LiCdPS4 (I-4), on the lattice of LiCdPSe4 by optB88-vdW => calculated direct gap E_g,dir 2.769 eV
monoclinic AgInSeTe (Cc, #9) by r2SCAN+rVV10 and r2SCAN (remark: signs depend on the cell's orientation) => piezoelectric constant d31 -2.4 pC/N, piezoelectric constant d32 2.6 pC/N, piezoelectric constant d33 0.0 pC/N, piezoelectric constant d35 1.6 pC/N
apatite-type ClO12P3Sr5 by r2SCAN => Cl c-axis RMS displacement at 298 K 0.119 Å, root-mean-square displacement of chlorine perpendicular to the c axis at 298 K 0.102 Å
spinel Cr2HgSe4 by r2SCAN => shear modulus G 27.2 GPa, E 72.4 GPa, transverse contraction ratio 0.33, theoretical density 6.49 g/cm³, bulk modulus 72.3 GPa, universal anisotropy factor A_U 0.68; vs expt.: bulk modulus 77.7 GPa (powder, high-pressure equation of state)
rhombohedral Ga4LaNiRu2 (R-3m, #166) by r2SCAN => La-site V_zz 1.36 ×10²¹ V/m², (V_xx − V_yy)/V_zz at the La site 0.00, magnitude of e²qQ/h at the La site 6.76 MHz, highest nuclear quadrupole resonance frequency of lanthanum 1.45 MHz, Ni-site V_zz -0.74 ×10²¹ V/m², (V_xx − V_yy)/V_zz at the Ni site 0.00
NiPt(BO3)2 (R-3) by HSE06 => highest Ni on-site moment magnitude within atom-centered spheres 1.74 Bohr magnetons
theta-Al2Cu (I4/mcm), -0.75% uniaxial strain along [100] by PET-OMAD-S (machine-learned potential) => ΔE vs. the undeformed cell 0.250 meV per atom, uniaxial tensile stress (negative in compression) -0.739 GPa
Hf0.5Ti0.5O1.71N0.19/Ga2AsSb interface by dielectric-dependent PBE0 (remark: a learned potential made the glass; this method failed its lab check) => calculated gate dielectric bandgap 4.304 eV
triclinic Al3BaN20OSi9Sm5 (P1, #1) by r2SCAN => theoretical density 5.24 g/cm³, signed distance to the hull of all other phases (positive above) 25 meV per atom; vs expt.: Al3BaN20OSi9Sm5 (trigonal): density 5.236 g/cm³ (200 K, calculated from lattice parameters)
tetragonal Fe5Mn2V (I4/mmm, #139) by r2SCAN => real relative permittivity (n² − k²) at 633 nm -0.22, Im(ε) at 633 nm 24
monoclinic As2BaO8V (P2_1/c, #14) by r2SCAN+U => electron DOS effective mass 18 m_e, effective conduction band density of states (300 K) 1.9e+21 cm^-3, splitting between the lowest CB and the next like-spin CB 0.00 eV, effective hole mass for density of states calculations 23 m_e, VB effective density of states at 300 K 2.8e+21 cm^-3, separation of the two highest valence bands in the VBM spin channel 0.00 eV
orthorhombic Al3SnY2 (Pmm2, #25) by r2SCAN => resistivity × MFP, worst axis 28.9 ×10⁻¹⁶ Ω m²
monoclinic O2Sr(1 1 1) surface (C2/c, #15), O-terminated, with Sr, O and O beneath, from the bulk band edges by HSE06 => surface electron affinity χ -0.26 eV
cubic AuSbSr2 (Fm-3m, #225) by r2SCAN+rVV10 => first-order pressure coefficient of the electronic gap -28.4 meV/GPa, calculated volumetric deformation potential of the energy gap 1.22 eV, bulk modulus 42.9 GPa
MAX-phase CGeV2 by r2SCAN => ρ (I ∥ a) at 300 K 28 uOhm cm, c-axis resistivity at 300 K 31 uOhm cm; vs expt.: resistivity 21 μΩ cm (295 K), resistivity 36 μΩ cm (300 K)
tetragonal Al4InRh5 (P4/mmm, #123) by r2SCAN => average Bader volume per Rh atom 20.7 Å³, average Bader volume per In atom 15.3 Å³, average Bader volume per Al atom 5.0 Å³
monoclinic AsBiSc4Te2 (P2/m, #10) by r2SCAN => Bi-site V_zz -1.70 ×10²¹ V/m², (V_xx − V_yy)/V_zz at the Bi site 0.34, magnitude of e²qQ/h at the Bi site 17.3 MHz, highest nuclear quadrupole resonance frequency of bismuth 2.86 MHz, As-site V_zz -0.77 ×10²¹ V/m², (V_xx − V_yy)/V_zz at the As site 0.16
monoclinic Ga4Se7Sr (C2/c, #15) by vdW-DF2 => volume 31.2 Å³/atom
orthorhombic AlMg2 (Cmcm, #63) by r2SCAN => unscreened Drude ħω_p 7.75 eV, minimum Drude plasma frequency over polarization directions 7.45 eV, lowest plasmon frequency 12.55 eV, plasmonic quality factor −ε_1/ε_2 at 633 nm 2.0, solar absorptivity of the opaque material 13 %, luminous transmittance of a 10 nm thick film 16 %
orthorhombic NbPt2V (Cmmm, #65) by r2SCAN => E_f -0.65 eV per atom
TiVSb (I4/mmm) by r2SCAN => Ti-site V_zz -3.50 ×10²¹ V/m², (V_xx − V_yy)/V_zz at the Ti site 0.00, magnitude of e²qQ/h at the Ti site 20.9 MHz, highest nuclear quadrupole resonance frequency of titanium 4.48 MHz, V-site V_zz -3.46 ×10²¹ V/m², (V_xx − V_yy)/V_zz at the V site 0.15
tetragonal Co2KS2 (I4/mmm, #139) by r2SCAN => density of electronic states at ε_F 0.37 per eV per atom
rhombohedral B2S6SnTi (R-3, #148), -0.5% isotropic strain within the (0001) plane by LDA => volume 18.7 Å³/atom
rhombohedral AlB2FeO6 (R-3, #148), temperature: 300 by r2SCAN+U => r2SCAN+U BTE 4ph share of heat-carrying phonon scattering at T = 300 K 3.3 %, r2SCAN+U BTE phonon MFP at 50% thermal conductivity accumulation at 300 K 45.9 nm